In the lab, Rb3BP2 (C2/c) shows a volume of 32.33 Å³/atom (diffraction). Calculations on Rb3BP2 (C2/c) with r²SCAN+rVV10 yield a volume of 31.9 Å³ per atom. Calculations on BiGeSbO6 (No. 163) with DFT (r2SCAN) yield an electron density of states mass of 0.45 m_e, an effective density of conduction states at 300 K of 7.6e+18 per cm³, a distance to the next conduction band of 0.94 eV, a hole mass of 0.66 m_e, a hole density of states mass of 1.0 m_e and an effective density of valence states at 300 K of 2.6e+19 per cm³. Calculations on a neutral Ag vacancy in BaAg2SnS4 (I222) (Ag-rich) with DFT (r2SCAN) yield a unrelaxed formation energy of 0.40 eV. Calculations on CaIrPtGe2 (No. 119) with DFT (r2SCAN) yield a calculated band gap with spin-orbit coupling of 0.00 eV.